{"compound": "Ti3GeO8", "space_group": "C222, no. 21", "system": "vacant O site, site multiplicity 4, Wyckoff letter h, frac. coords 0 0.3 0.5", "method": "r2SCAN with HSE06 band edges", "remark": "further charges may be stable", "E(0/2+) - E_VBM [eV]": 3.73, "E_CBM - E(0/2+) [eV]": 0.24}
{"compound": "Pd4Sr2Ge3Si", "space_group": "P-4m2, no. 115", "method": "DFT (r2SCAN)", "single-crystal elastic constant C11 [GPa]": 149, "single-crystal elastic constant C12 [GPa]": 49.5, "single-crystal elastic constant C13 [GPa]": 77.3, "single-crystal elastic constant C33 [GPa]": 130, "single-crystal elastic constant C44 [GPa]": 45.8, "single-crystal elastic constant C66 [GPa]": 21.2}
{"compound": "SnAg3", "space_group": "Imm2, no. 44", "method": "DFT (PBEsol)", "volume per atom [Å³ per atom]": 18.3, "measured": "SnAg3 (Pmmn): volume 18.49 Å³/atom (diffraction)"}
{"compound": "Nb6Pt3CuNi2", "space_group": "C2/m", "system": "at 5 GPa", "method": "PET-OMAD-S (machine-learned potential)", "lowest optical-branch frequency at the BZ center (negative for an imaginary mode) [cm^-1]": 86.91}
{"compound": "V3Ti", "space_group": "P4/nmm, no. 129", "method": "DFT (r2SCAN)", "DOS(EF) [per eV per atom]": 1.14}
{"compound": "P6/mmm HfB2(0001) on Fm-3m TaN(100)", "method": "r2SCAN+rVV10", "work of separation W_sep [J m-2]": 4.61, "shortest interatomic distance across the interface [Å]": 2.12, "contact potential difference [eV]": 1.71}
{"compound": "Al2Pt5Y", "space_group": "I4/mmm, no. 139", "method": "DFT (r2SCAN)", "heat of formation [eV per atom]": -1.14}
{"compound": "Bi3Ca3Ba2", "space_group": "P63/mcm, no. 193", "method": "r2SCAN+rVV10", "volume per atom [Å³ per atom]": 37.9}